{"compound": "YAlTeO6", "space_group": "P-31c", "method": "r2SCAN meta-GGA", "ΔE_f [eV/atom]": -2.60}
{"compound": "B2 ScAg", "method": "SCAN", "ΔE_f [eV/atom]": -0.36, "measured": "formation enthalpy -52.5 kJ/mol"}
{"compound": "V2CuPtPd12", "space_group": "I4/mmm", "method": "DFT (PBEsol)", "ΔE_f [eV/atom]": -0.19}
{"compound": "SrMgGa", "space_group": "Pnma", "method": "LAK", "remark": "doubtful: it includes the strain energy of another functional's geometry", "ΔE_f [eV/atom]": -0.32}
{"compound": "TaPbSe2", "space_group": "P6_3/mmc", "method": "SevenNet-l3i5 (machine-learned potential)", "ΔE_f [eV/atom]": -0.65}
{"compound": "Ca4AgZn", "space_group": "P4/mmm", "method": "PET-OMat-S (machine-learned potential)", "ΔE_f [eV/atom]": -0.20}
{"compound": "Ba5PdAu2O", "space_group": "Cmc2_1", "method": "r2SCAN meta-GGA", "ΔE_f [eV/atom]": -1.08}
{"compound": "Ba2Zn3Ga4Sn", "space_group": "P-4m2", "method": "r2SCAN meta-GGA", "ΔE_f [eV/atom]": -0.41}